DFT results

We ran r2SCAN meta-GGA on hexagonal Hf2Sn [P63/mmc, #194] and found that its bulk elastic modulus is 121 GPa.
We ran r2SCAN meta-GGA on tetragonal As2In3P [I-4m2, #119] and found that its bulk elastic modulus is 61 GPa.
We ran r2SCAN+U+rVV10 on Ni2TiRe2TeO14 [R3] and found that its bulk elastic modulus is 55 GPa.
When CaGa2P2 [R-3m] is calculated with r2SCAN meta-GGA, the bulk elastic modulus is 71 GPa.
When monoclinic O4PdSe [C2/c, #15] is calculated with r2SCAN meta-GGA, the bulk elastic modulus is 22 GPa.
When orthorhombic Ag3Mg2Zn3 [Pmmm, #47] is calculated with r2SCAN meta-GGA, the bulk elastic modulus is 81 GPa.
When tetragonal InY2Zn7 [P-4m2, #115] is calculated with r2SCAN meta-GGA, the bulk elastic modulus is 83 GPa.
We ran r2SCAN meta-GGA on CaLa2PtO6 [P21/c] and found that its bulk elastic modulus is 151 GPa.
We ran r2SCAN+rVV10 on CaHAsO4·2H2O [Cc] and found that its bulk elastic modulus is 51 GPa.
We ran r2SCAN meta-GGA on triclinic Fe13Si2 [P-1, #2] and found that its bulk elastic modulus is 171 GPa.
We ran r2SCAN+rVV10 on C11H24BrNO2 [P-1] and found that its bulk elastic modulus is 12 GPa.
When hexagonal C2GaMn4Zn [P-6m2, #187] is calculated with r2SCAN meta-GGA, the bulk elastic modulus is 149 GPa.
When tetragonal N2SiSr [I-42d, #122] is calculated with r2SCAN meta-GGA, the bulk elastic modulus is 145 GPa.
When orthorhombic MoTaW2 [Immm, #71] is calculated with r2SCAN meta-GGA, the bulk elastic modulus is 280 GPa.
When cubic AcO3Ru [Pm-3m, #221] is calculated with r2SCAN meta-GGA, the bulk elastic modulus is 201 GPa.
We ran r2SCANh on cubic Cr2O4Zn [Fd-3m, #227] and found that its bulk elastic modulus is 206 GPa. As measured, it has a bulk modulus of 183.1 GPa (spinel).